Computed values

Crystal, Space group, Case, Functional, Average volume per atom [Å³ per atom], measured
Cs2AgAsSe4, Fddd, -, DFT-PBE, 38, -
AgS, P-3m1, -, r2SCAN+D4, 20, -
In, Im-3m, -, PET-OMAD-S (machine-learned potential), 26, In (I4/mmm): volume 26.02 Å³/atom (diffraction)
L12 TiPd3, -, [001] axis strained uniaxially by -0.8%, vdW-DF-cx, 14, unstrained TiPd3 (Pm-3m): volume 13.94 Å³/atom (diffraction)
KPd2Se3, P-3m1, -, optB86b-vdW, 25, -
V2O3F, Imma, -, r2SCAN+U, 10, -
LiIrAl2, Fm-3m, -, DFT-PBEsol, 13, volume 13.54 Å³/atom (diffraction)
ordered Ga0.75Al0.25P, P-43m, -, PET-MAD-S 1.6 (machine-learned potential), 20, -
Al2GaP2As, I-4m2, -, GFN1-xTB (tight binding), 22, -
YNiSb, F-43m, -, r2SCAN+rVV10, 21, volume 20.96 Å³/atom (diffraction)
TiFeSb, P4/nmm, -, r2SCAN+rVV10, 17, -
Ba2MgF6, P-3m1, -, DFT (r2SCAN), 14, -